DFT results

r2SCAN+rVV10 run on Y3BiO3 (space group P-1, no. 2), selenium dopant on an oxygen site (SeO) (site 3 of 3), 1/12 substitution finished: computed widest gap near the Fermi level = 0.430 eV, computed gap between filled and empty levels = 0.430 eV
DFT-HSE06 run on chalcopyrite ZnGeAs2 (space group I-42d), Nb substituting for Ge, 1 in 10 finished: computed widest gap near the Fermi level = 1.158 eV, computed gap between filled and empty levels = 1.158 eV, net spin moment of the cell = 1 μB, largest spin moment on one atom = 0.688 μB [experimental value: undoped ZnGeAs2 (I-42d): band gap = 1.15 eV]
DFT-HSE06 run on delafossite AgAlO2 (space group R-3m), P substituting for Al, 1 in 7 finished: computed widest gap near the Fermi level = 1.585 eV, computed gap between filled and empty levels = 0.000 eV [experimental value: undoped AgAlO2 (R-3m): optical gap = 3.6 eV (powder, diffuse reflectance)]
DFT-HSE06 run on Pb2CdS3 (space group Immm, no. 71) finished: computed widest gap near the Fermi level = 1.186 eV, computed gap between filled and empty levels = 1.186 eV
DFT-HSE06 run on BaMnO3 (space group R3m, no. 160), neutral vacant manganese site (VMn) (site 3 of 3), cell size N_atoms = 30 finished: computed widest gap near the Fermi level = 1.521 eV, computed gap between filled and empty levels = 0.457 eV, net spin moment of the cell = 5 μB, largest spin moment on one atom = 2.927 μB
DFT-HSE06 run on Ruddlesden–Popper Sr3Ti2O7, lead dopant on a strontium site (PbSr) (12-fold site), 1/12 substitution finished: computed widest gap near the Fermi level = 3.446 eV, computed gap between filled and empty levels = 3.446 eV [experimental value: undoped Sr3Ti2O7 (layered perovskite, I4/mmm): band gap = 3.2 eV]
DFT-PBEsol run on ordered Ga0.25Al0.75N (space group P-4m2, no. 115), zinc dopant on an aluminum site (ZnAl) (site 2 of 2), 1/24 substitution finished: computed widest gap near the Fermi level = 2.995 eV, computed gap between filled and empty levels = 0.000 eV [experimental value: Ga0.25Al0.75N (alloy, wurtzite, P63mc): band gap = 5.25 eV (film, 300 K, deep-UV photoluminescence)]
DFT-HSE06 run on beta-MgMoO4, hafnium dopant on a molybdenum site (HfMo) (site 1 of 2), 1/4 substitution finished: computed widest gap near the Fermi level = 2.354 eV, computed gap between filled and empty levels = 1.400 eV, net spin moment of the cell = 2 μB, largest spin moment on one atom = 0.633 μB [experimental value: undoped MgMoO4 (C2/m): band gap = 4.97 eV (single crystal, optical absorption edge)]